Calculated properties

[DFT (r2SCAN)] Fe3Au2 (I4/mmm, #139): imaginary part of the interband dielectric function at 3 eV = 12, imaginary part of the interband dielectric function at 5 eV = 6.8
[DFT (r2SCAN)] Ta3Cr8Al (P3m1, #156): imaginary part of the interband dielectric function at 3 eV = 25, imaginary part of the interband dielectric function at 5 eV = 12
[DFT (r2SCAN)] SrLaNi8B2 (P6/mmm, #191): unscreened Drude plasma energy = 3.00 eV, lowest principal unscreened plasma frequency = 2.08 eV, lowest plasmon energy ħω_pl = 11.26 eV, plasmonic quality factor −ε_1/ε_2 at 633 nm = 0.00, opaque-surface solar absorptance α_sol = 40 %, visible transmittance T_vis at a film thickness of 10 nm = 21 %
[r2SCAN + SOC] CsBrF6 (R-3, #148), electrons (remark: The electrons are so heavy that they may hop rather than move in bands, which the calculation assumes): 300 K Seebeck coefficient when doped to 1e+18 carriers per cubic centimeter = -781 μV/K, 300 K Seebeck coefficient when doped to 1e+19 carriers per cubic centimeter = -582 μV/K, 300 K Seebeck coefficient when doped to 1e+20 carriers per cubic centimeter = -384 μV/K, 300 K Seebeck coefficient when doped to 1e+21 carriers per cubic centimeter = -186 μV/K
[DFT (r2SCAN)] CaEuAgSi3(010) surface (Fmmm, #69): surface energy = 1.09 J m⁻²
[DFT (r2SCAN)] Co7Pd (P-6m2), +1% biaxial strain in the (10-10) plane: net spin moment = 1.62 Bohr magnetons per atom
[DFT (r2SCAN)] VZrInAl (P4mm, #99): ρ_calc = 6.540 g/cm3, ⟨d_NN⟩ = 2.824 Å, cell parameter a = 2.945 Å, cell parameter along the c axis = 8.311 Å, avg. NN distance at the V site (12 neighbors) = 2.863 Å
[DFT (r2SCAN)] Sc2Co3Ir(10-11) surface (R-3m, #166), top layer a half layer of Co, then Sc: surface energy = 2.12 J m⁻²
[hybrid DFT (HSE06)] CeInSiS4 (P-1, #2): calculated min. direct gap = 2.72 eV
[DFT (r2SCAN)] Ca3YRhO6 (R-3c), at 600 K: third-order force as a percentage of the second-order force for classical thermal displacements = 20, four-phonon scattering as a percentage of all scattering of heat-carrying phonons = 19, coherence contribution to lattice thermal conductivity in percent = 37
[DFT (r2SCAN)] ScPt2Sn (I4/mmm, #139): ρ_calc = 12.98 g/cm3, ⟨d_NN⟩ = 2.845 Å, cell parameter a = 4.585 Å, cell parameter along the c axis = 6.741 Å, avg. NN distance at the Pt site (12 neighbors) = 2.977 Å
[DFT-PBEsol] In3P2Sb (P-4m2): V/N = 28.2 Å³ per atom
[DFT (LDA)] matlockite-type BaFBr: V/N = 23.6 Å³ per atom [experiment: volume 25.20 Å³/atom (diffraction)]
[DFT (r2SCAN)] BiNbO4 (C2, #5): magnitude of the Nb quadrupole coupling constant = 114 MHz, highest NQR transition frequency for Nb = 18.8 MHz
[vdW-DF] RuIr (P-3m1), -2% biaxial strain in the (0001) plane (remark: doubtful: the average over energy may be far from the value at the Fermi level itself, and can even change the other way): electronic density of states near the Fermi level (within about 0.2 eV) = 0.981 states/eV per atom
[r2SCAN+rVV10] NbSbO5 (C2/c), (10-2) surface: surface energy = 1.14 J m⁻²